First-principles data

1. half-Heusler CoMnTe: r²SCAN + spin-orbit coupling μ₀M_spin 0.93 T
2. SrIr2 (Fd-3m): r2SCAN meta-GGA bulk elastic modulus 160 GPa [measured: bulk modulus = 148.7 GPa (cubic Laves phase C15 (MgCu2 type))]